First-principles data

crystal & symmetry & system & functional & remark & result & experiment \\
\hline
Sr2Co(PO4)2 & P21/c & (010) surface, ending in Sr over O & r2SCAN+U & - & outward shift δz of outer Sr atoms with respect to mid-slab -0.36 angstrom & - \\
ZnSb$_{2}$O$_{6}$ & P4$_{2}$/mnm & 600 K & DFT-r2SCAN & - & percentage ratio of third-order to harmonic forces under classical thermal sampling 19; four-phonon share of heat-carrying phonon scattering in per cent 10; percentage contribution of tunneling to thermal conductivity 6 & - \\
Ti$_{3}$Si & Pmmn & - & DFT-r2SCAN & - & density of electronic states g(E) within roughly 0.2 eV on either side of the Fermi level 0.682 states/eV per atom & - \\
ZrNi$_{6}$Zn & P$\bar{6}$m2 & keeping the TiNi$_{6}$Zn lattice & HISS & - & density of electronic states g(E) within roughly 0.2 eV on either side of the Fermi level 0.268 states/eV per atom & - \\
MnFeCo$_{3}$Ni$_{3}$ & Cccm & +2% biaxial (001) strain at constant perpendicular cell length & DFT-PBEsol & - & density of electronic states g(E) within roughly 0.4 eV on either side of the Fermi level 1.237 states/eV per atom; DOS spin polarization near E$_{F}$ -14.81 %; maximum atom-resolved spin moment 2.838 μB; strain energy 10.32 meV/atom; mean biaxial stress (tension positive) 7.382 GPa & - \\
LiIrAl$_{2}$ & Fm$\bar{3}$m & - & DFT-r2SCAN & - & ω$_{p}$ 7.32 eV; RMS Fermi velocity 8.65 ×10⁵ m/s; product of electrical resistivity ρ and carrier mean free path λ 8.37 ×10⁻¹⁶ Ω m² & - \\
dolerophanite (Cu$_{2}$O(SO$_{4}$)) & - & - & DFT-PBE & - & cell parameter a 9.526 angstrom; b lattice parameter 6.436 angstrom; lattice parameter c 7.937 angstrom; crystallographic angle β 123.91 ° & a = 9.355, b = 6.312, c = 7.628 Å (monoclinic dolerophanite, C2/m setting, x-ray diffraction, on the paper's own axes) \\
pyrite-type MgSe$_{2}$ & - & holes in the valence band & r2SCAN+SOC & - & thermopower S with 1e+18 carriers/cm³ at 900 K 747 μV/K; thermopower S with 1e+19 carriers/cm³ at 900 K 548 μV/K; thermopower S with 1e+20 carriers/cm³ at 900 K 350 μV/K; thermopower S with 1e+21 carriers/cm³ at 900 K 156 μV/K & - \\
YLuF$_{2}$Cl$_{4}$ & C2 & - & DFT-r2SCAN & - & largest normal-mode wavenumber at the simulation cell's Brillouin-zone center 476.5 cm^-1; mixing enthalpy with respect to C2/c LuFCl$_{2}$ and C2/c YFCl$_{2}$ 0.506 meV/atom & - \\
a-Si$_{26.1}$Sc$_{5.4}$Mg$_{3.8}$Al$_{3.1}$O$_{47.4}$N$_{14.2}$ & - & - & DFT-r2SCAN & a learned potential made the glass & energy of formation -2.554 eV/atom & - \\
TiTaNbAl & F-43m & - & SOGGA & without LO-TO splitting & top zone-centre optical mode 315 cm^-1 & - \\
HfTiCAs & P6$_{3}$mc & - & DFT-r2SCAN & - & wavelength of the reflectance dip 450 nm; reflectance at the local minimum of the reflection spectrum 42 % & - \\
Mn3Ni & Fm-3m & - & DFT-r2SCAN & - & color coordinate L* 73; a* (CIELAB colour) -2; colour coordinate b* -4; C* (CIELAB color) 4 & - \\
Ca$_{2}$MgPd$_{2}$ & Immm & - & DFT-r2SCAN & - & B$_{0}$ 59 GPa & - \\
ScWN$_{3}$ & R3c & W self-interstitial (W$_\text{i}$) & r2SCAN with HSE06 band edges & further charges may be stable & emission FWHM at room temperature for hole capture in charge state +4 0.47 eV & - \\
YIrSn$_{3}$ & I4mm & - & DFT-r2SCAN & - & Bader volume averaged over Y sites 19.2 Å³; Bader volume averaged over Ir sites 27.5 Å³; Bader volume averaged over Sn sites 25.4 Å³ & - \\